Computed values

1. W2RuIr (Pmma): r2SCAN field gradient Vzz (Ru) -0.50 ×10²¹ V/m², quadrupole coupling size (Ru) 5.54 MHz, highest NQR line (Ru) 1.59 MHz
2. Ga3 Pt4 Sn1 Sr2 (No. 115): r2SCAN states at the Fermi level per eV per atom of its element (Sr 4d) 0.37, states at the Fermi level per eV per atom of its element (Pt 5d) 0.32, states at the Fermi level per eV per atom of its element (Ga 4s) 0.083, states at the Fermi level per eV per atom of its element (Ga 4p) 0.39, states at the Fermi level per eV per atom of its element (Sn 5s) 0.037, states at the Fermi level per eV per atom of its element (Sn 5p) 0.57
3. Cu2 Ti1 Zn2 (No. 71): r2SCAN mean Bader basin volume (Ti) 11.4 Å³, mean Bader basin volume (Cu) 13.5 Å³, mean Bader basin volume (Zn) 14.6 Å³
4. Bi1 Ga1 Ir2 S6 (No. 11), vacant Ga site: r²SCAN with HSE06 band edges (remark: further charges may be stable) zero phonon line (hole capture at charge -2) 0.85 eV, relaxation energy (hole capture at charge -2) 0.18 eV, mean phonon energy (hole capture at charge -2) 29 meV, lower bound on the Huang Rhys factor (hole capture at charge -2) 6.3, classical barrier to nonradiative capture (hole capture at charge -2) 0.61 eV, emission peak if radiative (hole capture at charge -2) 0.67 eV
5. BeTe (F-43m): HSE06+D3 isotropic shear modulus 47.1 GPa, isotropic Young's modulus 114 GPa, isotropic Poisson's ratio 0.214, elastic constant C11 112 GPa, elastic constant C12 44.1 GPa, elastic constant C13 44.1 GPa; vs lab value: BeTe (F-43m): C11 89 GPa (film, Raman frequencies of folded acoustic phonons)
6. α-As2Te3, Hf at the As position, Wyck. 4i, x/a = 0.29, y/b = 0, z/c = 0.86: HSE06 transition level above valence band (+1/0) 0.74 eV, transition level below conduction band (+1/0) 0.00 eV
7. CaAu2(SO4)4 (C2/m), at 600 K: r2SCAN median speed (heat carriers along the best direction) 2.0 km/s, median lifetime (heat carriers along the best direction) 2.0 ps
8. O6 Sr1 Ta3 (No. 71): r²SCANh formation energy -2.92 eV/atom
9. Ga1 O3 Sb1 (No. 9): r2SCAN mean Bader charge (Ga) 1.96 e, mean Bader charge (Sb) 1.99 e, mean Bader charge (O) -1.32 e
10. Ag2 Al1 Ba1 Se4 (No. 23): r2SCAN computed band gap 0.00 eV
11. Ca1 Mn3 O12 V4 (No. 204): r2SCAN net magnetic moment 0.95 μB/atom
12. Al2 Ba1 N4 O4 Si3 (No. 36): r²SCAN shifted to the HSE06 gap refractive index at 589 nm (along a) 1.80, refractive index at 589 nm (along b) 1.77, refractive index at 589 nm (along c) 1.79